Simulation summary

SrPdCu₄ (#216) by r2SCAN => unscreened plasma energy of free electrons 4.51 eV, lowest plasmon 9.61 eV, interband onset 0.42 eV, plasmonic quality −ε1/ε2 at 633 nm 0.68, sunlight absorbed by an opaque piece 35 %, daylight through a 10 nm film 32 %
CaIr2O5 (Cmcm) by r2SCAN => largest atomic moment 0.37 μB, magnetisation 0.00 T, lead of parallel spins over the best other order -22 meV per magnetic atom
C₁₁H₂₀N₂O₃ (#1) by rVV10 (remark: doubtful: the cell isn't fully relaxed) => volume 8 Å³ per atom; vs observed: volume = 8.64 Å³/atom (298 K, diffraction)
Y₅Ga₂As (#140) by r2SCAN => magnetisation 0.016 T, spin polarisation at Fermi level 3 %
SrGa₄Sn₄ (#137) by r2SCAN => absorption of a small sphere in water (400 to 700 nm) 7.7 μm²/μm³, absorption of a small sphere in water (700 to 1350 nm) 1.9 μm²/μm³
amorphous 31.3La₂O₃–21.4Al₂O₃–26HfO₂–21.4SiO₂ (mol%) by r2SCAN+rVV10 (remark: a learned potential made the glass) => Cahill-Pohl minimum thermal conductivity at 300 K 0.89 W/(m K), Cahill-Pohl minimum thermal conductivity at high temperature 0.99 W/(m K), longitudinal speed of sound 5.03 km/s, transverse speed of sound 2.62 km/s
Ga3Al2NP4 (Cm) by SevenNet-0 (machine-learned potential) (remark: without LO-TO splitting) => highest zone-center phonon 489 cm⁻¹
Ca3Ni2In7 (Cmmm) by r2SCAN => field gradient Vzz (Ni) -1.84 ×10²¹ V/m², field gradient's asymmetry (Ni) 0.01, quadrupole coupling size (Ni) 7.20 MHz, highest NQR line (Ni) 3.60 MHz
MgTa2N4 (Cmcm) by r2SCAN (remark: without LO-TO splitting) => highest zone-center phonon 869 cm⁻¹
MnGaCl₅ (#15) by r2SCAN+U+rVV10 => energy above hull 49 meV/atom, density 2.76 g/cm³
PbMgO₃ (#161) by r2SCAN => density 7.70 g/cm³, energy above competing phases -11 meV/atom, cohesive energy 4.40 eV/atom
La2InN (Cmcm) by r2SCAN => electrons per atom (filled shells, In 5p) 2.0, band centre from the Fermi level (filled shells, In 5p) -1.83 eV, electrons per atom (filled shells, N 2p) 3.9, band centre from the Fermi level (filled shells, N 2p) -3.09 eV
CaZrGeO₅ (#15), ε_biax = +1.6% in the (001) plane, all other strains zero by PBEsol => lowest optical phonon at the zone centre (negative if imaginary) -31.70 cm⁻¹, mean electronic relative permittivity 3.927, long-wavelength refractive index (mean over directions) 1.982
TaCo₄Zn (#216) by r2SCAN + SOC => orbital moments (spins along a, Ta) -0.023 μB, orbital moments (spins along a, Co) 0.078 μB
MnFe₅Ga₆ (#71) by r2SCAN (remark: not the ground state) => magnetic moment 1.3 μB per atom
VCo₄Ga₃ (#65), Cmmm-type order, 42% pairs of dissimilar atoms by PET-OMat-S (machine-learned potential) => formation energy -0.3 eV per atom